First-principles data

Crystal; Symmetry; Case; experiment; Theory; Remark; Result
tetragonal Ni-Pd-Zn compound NiPd2Zn(101) slab; I4/mmm; -; -; DFT (r2SCAN); -; workfunction 4.49 eV
monoclinic PbCd3S4 (lead cadmium sulfide); Cm; +1% biaxial strain in the (100) plane; -; MACE-MPA-0 (machine-learned potential); -; minimum optical phonon frequency ω_min at the Γ point (imaginary modes negative) 25.30 cm-1
C9H8N2O7S; P-1; -; -; r2SCAN+rVV10; -; "energy above the ground-state hull 309 meV/atom; cohesive energy (E_coh) 4.90 eV/atom; theoretical density 1.90 g/cm3"
orthorhombic Ni-Zn compound NiZn2; Cmcm; -; -; DFT (r2SCAN); -; "average net Bader charge per Ni atom -0.29 e; average net Bader charge per Zn atom 0.15 e"
GaAl3P2Sb2; R3m; -; -; DFT (r2SCAN); without LO-TO splitting; maximum zone-center phonon frequency (no LO-TO splitting) 436 cm-1
orthorhombic SrSc2S4 (strontium scandium sulfide); Pnma; -; -; hybrid DFT (HSE06); -; calculated electronic band gap 2.33 eV
trigonal Ag2MnF6 (silver manganese fluoride); P-3; -; -; r2SCAN+U; -; "stiffness coefficient c11 54.5 GPa; stiffness coefficient c12 29.8 GPa; stiffness coefficient c13 15.6 GPa; stiffness coefficient c33 29.7 GPa; stiffness coefficient c44 10.3 GPa; stiffness coefficient c14 -0.7 GPa"
monoclinic Ag2Se3Si; P2_1/c; -; -; HSE06 + spin-orbit coupling; -; thermopower S (undoped, T = 900 K) -808 μV K⁻¹
monoclinic F4Na2OV; C2/c; -; -; r2SCAN+U; -; Js 0.11 T
triclinic CrH2LiO10P2V; P1; -; -; r2SCAN+U; -; "site-resolved magnetic moment (Cr) 2.40 μ_B; site-resolved magnetic moment (V) 0.85 μ_B"
monoclinic GaInS2Se; Cm; +2.25% biaxial strain in the (001) plane; -; DFT (r2SCAN); -; calculated electronic band gap 0.81 eV
double perovskite Ba2InNbO6; -; -; -; hybrid DFT (HSE06); -; calculated electronic band gap 5.20 eV
monoclinic AlGaO3(001) slab; C2/m; O termination above Al; -; DFT (r2SCAN); -; surface energy γ 1.64 J/m2
rhombohedral NaAgCl6 (sodium silver chloride); R-3; -; -; hybrid DFT (HSE06); -; calculated lowest direct bandgap 1.226 eV
CdZnS2; P-4m2; N on S's site; -; r2SCAN with HSE06 band edges; -; "trap level Et − Ev (0/-) 0.69 eV; trap depth Ec − Et (0/-) 1.85 eV"
monoclinic GaSnF7 (gallium tin fluoride); P2_1; -; -; hybrid DFT (HSE06); -; calculated Eg (direct) 5.53 eV
monoclinic Br2GaI; C2/m; at 2 GPa; -; DFT (LDA); -; minimum optical phonon frequency ω_min at the Γ point (imaginary modes negative) 10.76 cm-1
orthorhombic In2CrWO8 (indium chromium tungsten oxide); Cmmm; -; -; r2SCAN+U; -; "rate of change of the band gap with pressure 3.7 meV/GPa; calculated volumetric deformation potential of the energy gap -0.71 eV; calculated volume deformation potential of the minimum direct band gap -0.74 eV; d ln M/d ln V 0.79; K 189 GPa"
cubic BaCaO6SnTi; F-43m; -; -; MS2; -; ΔHf -2.84 eV/atom
orthorhombic SrLuCuSe3 (strontium lutetium copper selenide); Cmcm; (001) slab, half a layer of SrCuSe termination above Se, from the bulk band edges; -; hybrid DFT (HSE06); -; surface ionization energy 5.24 eV
Cr2VO6; P42/mnm; -; -; hybrid DFT (HSE06); -; calculated bandgap Eg for a single spin orientation 2.97 eV
rhombohedral Ca-Ni-In compound CaNi5In; R-3m; -; -; DFT (r2SCAN); -; "indium electric field gradient (Vzz) -0.99 ×10²¹ V/m²; In-site field-gradient asymmetry parameter 0.00; In NQCC (absolute value) 18.5 MHz; highest zero-field quadrupole resonance frequency of the In nuclei 3.09 MHz"
PbAmI4; C2/m; -; -; r2SCAN+rVV10; -; abs(m_spin) on Am (SOC) 6.50 μ_B
orthorhombic La-Ag-Pt-Zn compound LaAgPt2Zn2; Cccm; -; -; PET-OMAD-S (machine-learned potential); -; minimum optical phonon frequency ω_min at the Γ point (imaginary modes negative) -43.88 cm-1
film of boron nitride (0001) [P6_3/mmc] on tantalum carbide (100) [Fm-3m]; -; -; -; r2SCAN+rVV10; "an idealized interface; this method failed its lab check"; "clamped-ion inverse interface capacitance 1.7 m²/F; additional equivalent oxide thickness (EOT) with clamped ions 0.6 Å"
monoclinic BeGa2N4Si; Pc; -; -; DFT (r2SCAN); -; "theoretical density 4.95 g/cm3; energy above the convex hull of competing phases 22 meV/atom; cohesive energy (E_coh) 5.17 eV/atom"
tetragonal Mg-Cu compound Mg4Cu3; I4/mmm; -; -; DFT (r2SCAN); -; ΔHf -0.04 eV/atom
La2Ir5Ga4; Fmmm; -; -; DFT (r2SCAN); -; "n(Ga 4s) per atom summed over filled states 1.1; barycentre of the filled part of the Ga 4s band referenced to the Fermi energy -7.17 eV; n(Ga 4p) per atom summed over filled states 2.1; barycentre of the filled part of the Ga 4p band referenced to the Fermi energy -3.47 eV"
calcite-type BO3V; -; -; a = 4.573, c = 14.32 Å (diffraction); r2SCAN0; -; "lattice parameter a 4.600 Å; lattice parameter c 14.476 Å"
monoclinic LaY2ScAs4 (lanthanum yttrium scandium arsenide); P2/m; -; -; r2SCAN+rVV10; -; "free-carrier plasma energy without interband screening 1.56 eV; smallest principal value of unscreened ħω_p 1.51 eV; energy of the lowest-lying plasmon 15.94 eV; opaque-surface solar absorptance α_sol 61 %; visible light transmittance of a 10 nm film 38 %; spectral width of the hyperbolic regime 0.00 eV"
delafossite CrO2Pd; -; -; -; revPBE+D3; -; compression modulus 174 GPa
tetragonal LiHg2InS4 (lithium mercury indium sulfide); I-4; -; -; r2SCAN+rVV10; -; "theoretical density 5.67 g/cm3; energy above the convex hull of competing phases 23 meV/atom; cohesive energy (E_coh) 2.92 eV/atom"